DFT results

SevenNet-l3i5 (machine-learned potential) gives trigonal ScYCs2S4 in P-3m1, trigonal a bulk modulus K of 42 GPa. r²SCAN+rVV10 gives monoclinic InSbSe in Pm, monoclinic a bulk modulus K of 22 GPa. r2SCAN predicts that monoclinic Zr2S3 in C2/m, monoclinic has a bulk modulus K of 84 GPa. r2SCAN predicts that AuCu3-type Sn3Y has a bulk modulus K of 63 GPa. r2SCAN predicts that monoclinic V3NbS8 in Cm, monoclinic has a bulk modulus K of 30 GPa. r2SCAN gives Y6CuAg5 in Immm a bulk modulus K of 72 GPa. r2SCAN predicts that monoclinic Al7Cu4Mg3 in C2/m, monoclinic has a bulk modulus K of 89 GPa. r²SCAN+rVV10 predicts that orthorhombic AgCsI2 in Cmcm, orthorhombic has a bulk modulus K of 18 GPa. r2SCAN gives tetragonal NiFeHf4 in I422, tetragonal a bulk modulus K of 126 GPa. r2SCAN gives Sc5Nb3Fe6Be9Al in R3m a bulk modulus K of 110 GPa. r2SCAN predicts that orthorhombic Zr3Ca5F22 in P2_12_12, orthorhombic has a bulk modulus K of 92 GPa. r2SCAN gives tetragonal PbS2 in I4/mcm, tetragonal a bulk modulus K of 58 GPa. r²SCAN+U gives Mg3Mn4O7 in Immm a bulk modulus K of 161 GPa. RPBE, Reuss's bound, as under hydrostatic pressure gives TmPO4 in I41/amd a bulk modulus K of 117 GPa. When it is measured, the bulk modulus is 144 GPa (zircon, 300 K, high-pressure XRD). r2SCAN gives tetragonal Rh2HfCa in P4/mmm, tetragonal a bulk modulus K of 113 GPa. r2SCAN predicts that orthorhombic Al2Fe3Y in Cmmm, orthorhombic has a bulk modulus K of 106 GPa. r²SCAN+rVV10 predicts that cubic MnCu3Te4 in P-43m, cubic has a bulk modulus K of 40 GPa. r2SCAN predicts that HfPtSi in Pnma has a bulk modulus K of 206 GPa. r2SCAN predicts that ScVN2 in P63/mmc has a bulk modulus K of 272 GPa. PBEsol predicts that rhombohedral SnHg4S4Te in R3m, rhombohedral has a bulk modulus K of 70 GPa. r2SCAN predicts that tetragonal In4PtMg in I4/mcm, tetragonal has a bulk modulus K of 72 GPa. r2SCAN gives hexagonal SnZrIr2 in P6_3/mmc, hexagonal a bulk modulus K of 202 GPa. r2SCAN gives tetragonal Hf5Ge2Si3O20 in I-4, tetragonal a bulk modulus K of 230 GPa. r²SCAN+U gives orthorhombic Cr2Ga2Bi2O9 in Pbam, orthorhombic a bulk modulus K of 106 GPa.